[HSE06] AuCrPPt4 [P4/mmm], fixed CrPt4CoP cell: electronic density of states near the Fermi level (within about 0.2 eV) = 0.370 states/eV per atom, spin polarization near the Fermi level = 62.32 %, largest atomic spin magnetic moment = 3.847 μ_B
[r2SCAN+SOC] AsOSe2Y [P4/nmm], negative charge carriers (e⁻) (remark: The undoped crystal's own electrons and holes change the coefficient by 10 μV/K or more up to 10¹⁹ per cm³ at 300 K, up to 10²⁰ at 600 K and up to 10²⁰ at 900 K, and the second set's often at heavier doping and lower temperature too. Those values hang on the gap, and on giving electrons and holes the same relaxation time. r2SCAN usually makes a gap too narrow): Seebeck coefficient at 900 K and a carrier concentration of 1e+18 cm⁻³ = -60 μV K⁻¹, Seebeck coefficient at 900 K and a carrier concentration of 1e+19 cm⁻³ = -81 μV K⁻¹, Seebeck coefficient at 900 K and a carrier concentration of 1e+20 cm⁻³ = -218 μV K⁻¹, Seebeck coefficient at 900 K and a carrier concentration of 1e+21 cm⁻³ = -149 μV K⁻¹
[r2SCAN] PtB (platinum monoboride) [I4/mmm]: DOS at EF with SOC = 0.09 per eV per atom, E_coh with spin-orbit coupling = 5.87 eV per atom
[r2SCAN] CoNi4 [R-3m]: average self-force constant of Co = 150 N/m, average self-force constant of Ni = 160 N/m
[r2SCAN+U] YMn7O12 [Im-3]: crystal density = 5.38 g/cm3
[HSE06+D3] Br2ClTi [Amm2], +1% (100) biaxial strain, out-of-plane dimension fixed: calculated Eg^dir = 1.716 eV, strain energy per atom = 0.330 meV per atom, direction-averaged in-plane stress σip (positive for tension) = 0.199 GPa
[r2SCAN+rVV10] MnP2Se2 [P-3m1] (remark: doubtful: it relaxed to a cell whose proportions differ from the given one's by over 8%): average volume per atom = 21 Å³/atom
[r2SCAN+SOC] Pb2SiO4 [P-1], holes: Seebeck coefficient at 900 K and a carrier concentration of 1e+18 cm⁻³ = 706 μV K⁻¹, Seebeck coefficient at 900 K and a carrier concentration of 1e+19 cm⁻³ = 507 μV K⁻¹, Seebeck coefficient at 900 K and a carrier concentration of 1e+20 cm⁻³ = 310 μV K⁻¹, Seebeck coefficient at 900 K and a carrier concentration of 1e+21 cm⁻³ = 115 μV K⁻¹
[r2SCAN] cubic MoO6Sr2Zn: average volume per atom = 12 Å³/atom; vs experimental value: MoO6Sr2Zn (I4/m): volume 12.46 Å³/atom (diffraction)
[DD-RSH-CAM] β-GeS2 [P21/c], interstitial Ge: (2+/0) thermodynamic transition level above the valence band edge = 2.00 eV, (2+/0) thermodynamic transition level below the conduction band edge = 2.39 eV, (0/2-) thermodynamic transition level above the valence band edge = 3.76 eV, (0/2-) thermodynamic transition level below the conduction band edge = 0.62 eV
[r2SCAN] AgGaSSe [Cc], (11-1) surface plane, Se-terminated, with Ga beneath, from the bulk band edges: CBM depth below vacuum = 4.6 eV
[r2SCAN+U] α-manganese tetrafluoride: electron band mass = 12.00 mₑ
[r2SCAN] Hf2Pd5Pt5 [C2/m]: ε′(633 nm) = -0.13, absorptive part ε2 of the complex permittivity for 633 nm light = 25
[HSE06] BiClF2 [Cmcm], (001) surface plane, 3.6 Å thick layer: CBM depth below vacuum = 4.5 eV
[r2SCAN] AgNiRh2Sc4 [R-3m] (remark: metallic, and in good metals electrons carry most of the heat): B/G ratio = 3.06, vl = 5.14 km/s, speed of sound (transverse waves) = 2.45 km/s, Debye sound velocity vD = 2.76 km/s, ΘD = 319 K, κph,min = 0.84 W/m·K
[r2SCAN] YSF [C2/m]: b-axis hole mass mh,b = 0.77 mₑ, hole effective mass along [100] = 0.93 mₑ, effective mass of holes along c* = 27 mₑ
[r2SCAN+rVV10] Ba2IrPdN [P4/mmm]: average interband ε₂ between 800 and 2500 nm = 11
[r2SCAN] Cl4La3O4Sb [Pmm2], for T = 300 K: cubic-to-harmonic force ratio in percent at classical thermal displacements = 15, four-phonon percentage of the total scattering rate of heat-carrying phonons = 11, percent of lattice heat conduction due to interband phonon tunneling = 14
[r2SCAN] NaLi2ZnF6 [C2/c]: hull distance = 44 meV per atom, cohesive energy = 3.72 eV per atom, crystal density = 3.12 g/cm3
[r2SCAN] Ag2BaF6Pd [C2/m]: 4d-projected electron count per Ag site in the occupied bands = 9.9, centre of gravity of the occupied Ag 4d states with respect to the top of the valence band = -1.35 eV, 5p-projected electron count per Ba site in the occupied bands = 5.9, centre of gravity of the occupied Ba 5p states with respect to the top of the valence band = -11.00 eV, 4d-projected electron count per Pd site in the occupied bands = 8.4, centre of gravity of the occupied Pd 4d states with respect to the top of the valence band = -1.75 eV
[SG4] Ga5Ru4Zn [P4/mmm]: average volume per atom = 14 Å³/atom
[r2SCAN] Y5Ir4Au [P4/mmm]: crystal density = 11.4 g/cm3
[r2SCAN] Al2Cu2HfNi2V [P-4m2]: ρλ product along the least favorable axis = 28.6 ×10⁻¹⁶ Ω m²
[HSE03] Ti2TaGe6 [C222]: calculated VBM–CBM gap = 0.0 eV